* Rb₂NO₂Cl (No. 38): r2SCAN+rVV10 density 3.23 g/cm³, energy above competing phases 25 meV/atom, cohesive energy 3.67 eV/atom
* Li₂ClF (No. 123): DFT (PBEsol) density 2.242 g/cm³, mean distance to the nearest neighbour 2.297 Å, mean distance from Cl to its 6 nearest neighbours 2.330 Å, mean distance from F to its 6 nearest neighbours 2.330 Å
* Th₂As₂O (No. 14): DFT (r2SCAN) shear modulus 40 GPa, Young's modulus 106 GPa
* VSe2 (P-3m1), sheet, 2 layers: PBE+D3(BJ) cleavage energy 0.62 J/m²
* Ga₄TlAs₂P₃ (No. 5): hybrid DFT (HSE06) theoretical band gap 1.53 eV
* TiInLiS₄ (No. 74): DFT (r2SCAN) formation energy -1.24 eV per atom
* rock-salt ZrN (Fm-3m): DFT (r2SCAN) resistivity at 300 K 14.4 μΩ cm [experiment: resistivity 13.6 μΩ cm (rock-salt, bulk, approximate)]
* metaboric acid (No. 19): DFT (PBEsol) volume 7.0 Å³ per atom [experiment: HBO2 (P21/c): volume 8.88 Å³/atom (diffraction)]
* willemite-II Si3N4 (I-43d): DFT (PBE) density 3.41 g/cm³, energy above competing phases 99 meV/atom, cohesive energy 5.93 eV/atom [experiment: Si3N4 (hexagonal): density 3.17 g/cm³, cohesive energy 5.93 eV per atom (atomization energy from thermochemical data at 298 K)]
* trisodium hexafluoroferrate (No. 148): r2SCAN+U net magnetic moment 0.00 μB per atom
* La₂As (No. 139), (110) slab: DFT (PBE) work function 2.31 eV
* WNbO₅Cl (No. 4): r2SCAN+rVV10 net magnetic moment 0.00 μB per atom
* ordered Mg₀.₅Zn₀.₅Te (No. 156), (112̄0) slab, 8.8 Å film: HSE06@PBE theoretical smallest direct gap 3.067 eV
* InAg₂Ti (No. 225): DFT-LDA formation energy -0.08 eV per atom
* AuSrTeF (No. 129): hybrid DFT (HSE06) theoretical least direct gap 1.52 eV
* Co₂ThB₂N (No. 139): DFT (r2SCAN) density 9.83 g/cm³, energy above competing phases 66 meV/atom, cohesive energy 6.17 eV/atom, states at Fermi level 0.43 per eV per atom
* Zn₄RuCe₂ (No. 129): DFT (PBE) volume 19.2 Å³ per atom
* UYBa₂O₆ (No. 225): DFT (r2SCAN) density 6.93 g/cm³, cohesive energy 6.62 eV/atom
* tellurium(IV) oxide (No. 14): r2SCAN+rVV10 formation energy -1.02 eV per atom [experiment: TeO2 (P41212): formation enthalpy -77.3 kcal/mol (298 K)]
* Nd₄N₃S (No. 221): a learned potential, quasi-harmonic to first order, on a structure that the potential relaxed and DFT didn't mean linear thermal expansion at 300 K by a learned potential 16.0 10⁻⁶/K, mean linear thermal expansion from 300 to 1000 K by a learned potential 16.7 10⁻⁶/K, mean Grüneisen parameter at 300 K by a learned potential 2.98, thermal pressure coefficient at 300 K by a learned potential 6.11 MPa/K, thermal expansion along a at 300 K by a learned potential 16.0 10⁻⁶/K, thermal expansion along b at 300 K by a learned potential 16.0 10⁻⁶/K
* wurtzite indium monoarsenide: r2SCAN+rVV10 mean electron effective mass 0.02 electron masses [experiment: InAs (phase not stated): electron mass 0.0231 m_e (150 K)]
* Ta3S2 (Aem2): r2SCAN+rVV10 density 11.12 g/cm³, energy above competing phases -42 meV/atom, cohesive energy 7.12 eV/atom, states at Fermi level 0.07 per eV per atom
* InCs₃H₆ (No. 12): DFT (r2SCAN) volume 22.1 Å³ per atom
* Li2RhSn (F-43m): PBEsol with the coupling to phonons Sommerfeld coefficient γ 5.94 mJ/(mol K²)